DFT results

When MgHfNb₂N₄ [P2/m, monoclinic] is calculated with DFT-r2SCAN, the imaginary part of the dielectric constant due to interband transitions at 0.5 eV is 35, the imaginary part of the dielectric constant due to interband transitions at 0.75 eV is 35, the imaginary part of the dielectric constant due to interband transitions at 1 eV is 12, the imaginary part of the dielectric constant due to interband transitions at 1.25 eV is 5.8, the imaginary part of the dielectric constant due to interband transitions at 1.5 eV is 3.6 and the imaginary part of the dielectric constant due to interband transitions at 2 eV is 6.9.
We ran DFT-HSE06 on AlB2-type TaB₂ and found that its mean atomic volume is 9.1 Å³ per atom. When it is measured, the volume is 8.93 Å³/atom (diffraction).
We ran DFT-r2SCAN on Ag₄SF [P-1, triclinic] and found that its Pugh's ratio B/G is 5.17, its longitudinal sound velocity vL is 3.29 km s⁻¹, its transverse speed of sound is 1.29 km s⁻¹, its mean sound velocity vm is 1.46 km s⁻¹, its θD is 170 K and its κL,min is 0.49 W/mK.
When Ca₄Mg₃Ag [P4/mmm, tetragonal] is calculated with DFT-r2SCAN (remark: metallic, and in good metals electrons carry most of the heat), the Pugh's ratio B/G is 1.98, the longitudinal sound velocity vL is 4.50 km s⁻¹, the transverse speed of sound is 2.47 km s⁻¹, the mean sound velocity vm is 2.75 km s⁻¹, the θD is 265 K and the κL,min is 0.55 W/mK.
When Au₂Sb₃ [R-3m, rhombohedral] is calculated with DFT-r2SCAN, the imaginary part of the dielectric constant due to interband transitions at 0.5 eV is 129, the imaginary part of the dielectric constant due to interband transitions at 0.75 eV is 69, the imaginary part of the dielectric constant due to interband transitions at 1 eV is 37, the imaginary part of the dielectric constant due to interband transitions at 1.25 eV is 28, the imaginary part of the dielectric constant due to interband transitions at 1.5 eV is 26 and the imaginary part of the dielectric constant due to interband transitions at 2 eV is 25.
When BaPbMnO₄ [Fmm2, orthorhombic] (lattice parameters set to BaCaMnO₄ values) is calculated with DFT-r2SCAN, the direction-averaged hole mass mh (harmonic mean) is 0.774 m0 and the largest atomic spin magnetic moment is 2.690 μB.
When Tb₇CoI₁₂ [R-3, rhombohedral] is calculated with r2SCAN+rVV10 (remark: 4f levels left out), the hull distance is 0.0 meV per atom, the calculated density is 6.15 g/cm^3 and the formation energy per atom including spin-orbit coupling is -1.400 eV/atom.
When awaruite (FeNi₃) is calculated with DFT-r2SCAN, the mean atomic volume is 10.8 Å³ per atom. When it is measured, the volume is 11.14 Å³/atom (diffraction).
We ran DFT-r2SCAN on AgGe₂Te₃ [C2/m, monoclinic] and found that its formation energy is -0.01 eV/atom.
We ran r2SCAN+rVV10 on monoclinic GaAlO₃ [C2/m, monoclinic] and found that its computed band gap is 4.00 eV. Experiment gives GaAlO3 (alloy, R-3c) a band gap of 6.45 eV (film, XPS energy-loss onset).
We ran r2SCAN+rVV10 with HSE06 band edges on F-43m ScNiSb(100) on C2/m Ga2O3(100) and found that its valence band lineup (ScNiSb measured from Ga₂O₃) is 3.87 eV and its conduction band lineup (ScNiSb measured from Ga₂O₃) is 0.0605 eV.
We ran DFT-r2SCAN on NiPdSi₂ [P2₁/m, monoclinic] and found that its mean atomic volume is 13.4 Å³ per atom.
We ran r2SCAN+rVV10 with HSE06 band edges on Ta₂N(10-10) on monoclinic HfZrO₄(001) [ferroelectric hafnia (100)] (remark: this method failed a lab check: a barrier's change between two metals on one substrate) and found that its n-type Schottky barrier height is 1.53 eV and its p-type Schottky barrier height is 4.19 eV.
We ran DFT-r2SCAN on Zr₂NiBi [P2₁/m, monoclinic] and found that its magnetic moment per atom is 0.00 μB/atom.
We ran r2SCAN+rVV10 on a neutral missing La atom (V(La)) in La₄YAu₂Bi [I4/mcm, tetragonal] and found that its change in total supercell magnetisation on introducing a vacancy is -1.38 μB.
We ran DFT-PBEsol on TiZrGe [P4/nmm] (remark: doubtful: the average over energy may be far from the value at the Fermi level itself, and can even change the other way) and found that its DOS within ~0.2 eV of EF is 0.766 states/eV per atom.
When NaAgCl₃ [R-3c, rhombohedral] is calculated with DFT-r2SCAN, the reflectance at 450 nm is 11 %, the reflectance at 550 nm is 16 %, the reflectance at 633 nm is 16 % and the reflectance at 650 nm is 15 %.
We ran r2SCAN+rVV10 on a HoS(100)/Ga₂AsP(001) [zincblende (100)] stack and found that its shortest interatomic distance across the interface is 2.88 Å and its interface dipole barrier is -2.03 eV.
We ran r2SCAN+rVV10 on Rb₂MnHf₂Se₆ [C2/m, monoclinic] and found that its average net Bader charge per Rb atom is 0.81 e, its average net Bader charge per Mn atom is 1.20 e, its average net Bader charge per Hf atom is 2.13 e and its average net Bader charge per Se atom is -1.18 e.
When YAgHfS₄ [Imma, orthorhombic] is calculated with DFT-r2SCAN, the position of the strongest Raman peak is 349 cm⁻¹, the strongest Raman peak area as % of total spectral area is 26, the scattering efficiency per unit path length and solid angle of the strongest Raman peak is 1200 ×10⁻⁹ per cm per sr, the Raman efficiency (total) is 4800 ×10⁻⁹ per cm per sr and the average electronic permittivity εel is 6.88.
We ran DFT-r2SCAN on PbTa₂V₂O₁₁ [R-3m, rhombohedral] and found that its slope of Eg versus pressure is 11.9 meV/GPa, its computed volume deformation potential of the band gap aV is -1.25 eV, its computed aV (lowest direct gap) is -1.29 eV and its bulk modulus of elasticity is 105 GPa.
We ran DFT-r2SCAN on Sr2Pd3InAs4 [P-4m2] and found that its reflectance at 450 nm is 36 %, its reflectance at 550 nm is 39 %, its reflectance at 633 nm is 43 % and its reflectance at 650 nm is 44 %.
We ran r2SCAN+rVV10 with HSE06 band edges on a native As interstitial (Asᵢ) in K₂GeAs₂ [Ibam, orthorhombic] (defect formation energy minimized over growth conditions) and found that its formation energy E_f of the defect with charge +3 for a Fermi level at the top of the valence band is 1.73 eV, its formation energy E_f of the defect with charge +2 for a Fermi level at the top of the valence band is 1.25 eV, its formation energy E_f of the defect with charge +1 for a Fermi level at the top of the valence band is 0.90 eV, its formation energy E_f of the defect with charge 0 for a Fermi level at the top of the valence band is 1.05 eV and its formation energy E_f of the defect with charge -1 for a Fermi level at the top of the valence band is 1.91 eV.
We ran r2SCAN+rVV10 on Au(111)/ML PtS₂ and found that its unrelaxed work of adhesion is 0.751 J m⁻², its interface distance d is 2.551 Å, its work function Φ of the contact is 5.194 eV and its VL shift on addition of the two-dimensional layer is -0.122 eV.
When the (11-20) surface of KHS [R3m, rhombohedral] (t_film = 4.9 Å) is calculated with DFT-HSE06, the surface energy γ is 0.20 J m⁻².
We ran r2SCAN+D3 on hexagonal Ce₂O₃ and found that its formation energy is -3.64 eV/atom. Experiment gives it a formation enthalpy of -1796.2 kJ/mol (298 K).
We ran r2SCAN+U on MgFeV(P₂O₇)₂ [P1, triclinic] and found that its Pugh's ratio B/G is 1.58, its longitudinal sound velocity vL is 6.52 km s⁻¹, its transverse speed of sound is 3.82 km s⁻¹, its mean sound velocity vm is 4.23 km s⁻¹, its θD is 545 K and its κL,min is 1.5 W/mK.
We ran DFT-HSE06 on Pt2NiZn [I4/mmm] (spins ferromagnetic) and found that its magnetic moment per atom is 0.39 μB/atom.
We ran r2SCAN+rVV10 on FeN2F2 [C2/m] and found that its shear modulus μ is 9.4 GPa, its Young's modulus (Y) is 25.1 GPa, its Poisson ratio (ν) is 0.33, its calculated density is 2.86 g/cm^3, its bulk modulus of elasticity is 15.9 GPa and its AU is 9.3.
We ran r2SCAN+rVV10 on Tl2SnP2S6 [P-3m1] and found that its magnetic moment per atom is 0.00 μB/atom.
We ran DFT-r2SCAN on FrAgCu₂TeSe [C2/m, monoclinic] ((2,2) superlattice) and found that its direction-averaged optical dielectric constant is 4.995 and its long-wavelength index of refraction (isotropic average) is 2.235.
We ran DFT-r2SCAN on La2Ni3PdGa4 [P-4m2] and found that its lanthanum electric field gradient (Vzz) is -2.50 ×10²¹ V/m², its EFG asymmetry parameter η at the La site is 0.90, its La quadrupolar coupling constant CQ (absolute value) is 12.5 MHz, its maximum lanthanum nuclear quadrupole resonance (NQR) frequency is 2.43 MHz, its palladium electric field gradient (Vzz) is 9.10 ×10²¹ V/m² and its EFG asymmetry parameter η at the Pd site is 0.00.